Computed values

formula, space group, case, functional, remark, result, measured
Hf2TiNi2Pd2As4, Pm, -, DFT (r2SCAN), -, ΔE_hull 37 meV per atom; cohesive energy 4.99 eV per atom; D(EF) 0.10 per eV per atom; bare electronic specific heat coefficient γ 2.6 mJ/(mol K²); density ρ 9.50 g/cm³; SOC-corrected formation energy -0.772 eV per atom, -
Ti₄PdZn, "P4/mmm, tetragonal", -, DFT (r2SCAN), -, ΔE_hull 0.0 meV per atom; cohesive energy 4.37 eV per atom; D(EF) 0.70 per eV per atom; bare electronic specific heat coefficient γ 9.96 mJ/(mol K²); density ρ 6.29 g/cm³, -
TiSnS₃Se(110) surface, "Imm2, orthorhombic", 5.0 Å film, PBEsol+DMFT, -, γ 3.348 mJ/(mol K²), -
AgIn₂AsTe₂, "I4̄m2, tetragonal", -, r2SCAN+rVV10, -, vibrational entropy at 50 K 61.2 J/(mol K); vibrational entropy at 100 K 126.6 J/(mol K); vibrational entropy at 200 K 216.0 J/(mol K); vibrational entropy at 298 K 273.0 J/(mol K); vibrational entropy at 600 K 375.6 J/(mol K); vibrational entropy at 1000 K 451.8 J/(mol K), -
ZrMoGe₄, "Cmmm, orthorhombic", -, PBEsol+DMFT, -, γ 5.610 mJ/(mol K²), -
La3SbN, P4/mbm, -, r2SCAN+rVV10, -, ΔE_hull 32 meV per atom; cohesive energy 5.32 eV per atom; D(EF) 0.66 per eV per atom; bare electronic specific heat coefficient γ 7.80 mJ/(mol K²); density ρ 7.09 g/cm³; SOC-corrected formation energy -1.266 eV per atom, -
Sr2ScHfAs4, P2/m, -, r2SCAN+rVV10, -, ΔE_hull 56 meV per atom; cohesive energy 4.72 eV per atom; D(EF) 0.31 per eV per atom; bare electronic specific heat coefficient γ 5.84 mJ/(mol K²); density ρ 5.87 g/cm³; SOC-corrected formation energy -1.343 eV per atom, -
WNbSi₂, "P4mm, tetragonal", -, PBEsol+DMFT, -, γ 4.492 mJ/(mol K²), -
marcasite FeS2, Pnnm, at 8 GPa, PET-OMAD-S (machine-learned potential), -, frequency of the lowest Γ-point optical mode (negative values denote imaginary frequencies) 203.0 cm^-1; coefficient of linear expansion at 300 K averaged over the three principal axes 6.363 10⁻⁶/K; Gruneisen gamma at 300 K 1.351; heat capacity Cp at 300 K 60.00 J/(mol K); absolute entropy at 298.15 K 49.08 J/(mol K), "FeS2 (Pa-3) at ambient pressure: Grüneisen parameter = 1.47 (298 K, from measured expansion, compressibility, heat capacity); FeS2 (Pnnm) at ambient pressure: standard entropy = 53.91 J/(mol K) (298.15 K, evaluated compilation); FeS2 (marcasite, Pnnm) at ambient pressure: heat capacity = 62 J/(mol K); FeS2 (pyrite, Pa-3) at ambient pressure: linear thermal expansion coefficient = 9.08 10⁻⁶/K (313 K)"
amorphous gallium tin indium oxide (Ga₀.₄Sn₀.₄In₀.₂O₁.₇), -, -, r2SCAN+rVV10, a learned potential made the glass, S_vib(300 K) 2.39 k_B per atom; zero-point energy 68.1 meV per atom, -
CaFe₄As₃, "Pnma, orthorhombic", -, DFT (r2SCAN), -, ΔE_hull 5 meV per atom; cohesive energy 4.06 eV per atom; D(EF) 0.49 per eV per atom; bare electronic specific heat coefficient γ 9.28 mJ/(mol K²); density ρ 6.11 g/cm³, -
TiAsSe₄, "C2/m, monoclinic", -, r2SCAN+rVV10, -, ΔE_hull 73 meV per atom; cohesive energy 3.77 eV per atom; D(EF) 0.46 per eV per atom; bare electronic specific heat coefficient γ 6.54 mJ/(mol K²); density ρ 5.30 g/cm³, -
ZrCoRhSn, "F4̄3m, cubic", -, DFT (r2SCAN), -, ΔE_hull 6 meV per atom; cohesive energy 5.41 eV per atom; D(EF) 0.16 per eV per atom; bare electronic specific heat coefficient γ 1.52 mJ/(mol K²); density ρ 9.37 g/cm³; SOC-corrected formation energy -0.629 eV per atom, -
V₄Pt, "R3̄m, rhombohedral", -, PBEsol+DMFT, -, γ 14.690 mJ/(mol K²), -
Ti2Mn, I4/mmm, -, PBEsol+DMFT, -, γ 13.464 mJ/(mol K²), -
CdCrF₆, "R3̄, rhombohedral", -, r2SCAN+U, -, vibrational entropy at 50 K 24.8 J/(mol K); vibrational entropy at 100 K 66.4 J/(mol K); vibrational entropy at 200 K 144.0 J/(mol K); vibrational entropy at 298 K 205.6 J/(mol K); vibrational entropy at 600 K 331.2 J/(mol K); vibrational entropy at 1000 K 429.6 J/(mol K), -
SrAuZnGe2, I-4m2, -, DFT (r2SCAN), -, ΔE_hull 13 meV per atom; cohesive energy 3.38 eV per atom; D(EF) 0.23 per eV per atom; bare electronic specific heat coefficient γ 2.70 mJ/(mol K²); density ρ 7.94 g/cm³; SOC-corrected formation energy -0.494 eV per atom, -
Mg₂PdIn₅, "Cmcm, orthorhombic", -, DFT (r2SCAN), -, ΔE_hull 32 meV per atom; cohesive energy 2.67 eV per atom; D(EF) 0.33 per eV per atom; bare electronic specific heat coefficient γ 6.24 mJ/(mol K²); density ρ 6.76 g/cm³, -
Mo₂Au, "Fmmm, orthorhombic", -, PBEsol+DMFT, -, γ 6.351 mJ/(mol K²), -
zinc fluorozirconate (ZnZrF₆), "R3̄, rhombohedral", -, DFT (r2SCAN), -, vibrational entropy at 50 K 19.2 J/(mol K); vibrational entropy at 100 K 64.8 J/(mol K); vibrational entropy at 200 K 148.0 J/(mol K); vibrational entropy at 298 K 211.2 J/(mol K); vibrational entropy at 600 K 338.4 J/(mol K); vibrational entropy at 1000 K 437.6 J/(mol K), -
VNi, "P4/mmm, tetragonal", +1% uniaxial strain along [001], PBEsol+DMFT, -, γ 6.000 mJ/(mol K²), -
TaRuP, Pnma, -, DFT (r2SCAN), -, ΔE_hull 0.0 meV per atom; cohesive energy 6.72 eV per atom; D(EF) 0.20 per eV per atom; bare electronic specific heat coefficient γ 1.41 mJ/(mol K²); density ρ 12.42 g/cm³; SOC-corrected formation energy -0.842 eV per atom, -
La2Ni4CuSb3, P-4m2, -, DFT (r2SCAN), -, ΔE_hull 17 meV per atom; cohesive energy 4.46 eV per atom; D(EF) 0.46 per eV per atom; bare electronic specific heat coefficient γ 10.8 mJ/(mol K²); density ρ 8.17 g/cm³; SOC-corrected formation energy -0.659 eV per atom, -
Hf₂CuAs₄, "P4̄m2, tetragonal", -, DFT (r2SCAN), -, ΔE_hull 44 meV per atom; cohesive energy 4.69 eV per atom; D(EF) 0.17 per eV per atom; bare electronic specific heat coefficient γ 2.73 mJ/(mol K²); density ρ 9.37 g/cm³; SOC-corrected formation energy -0.674 eV per atom, -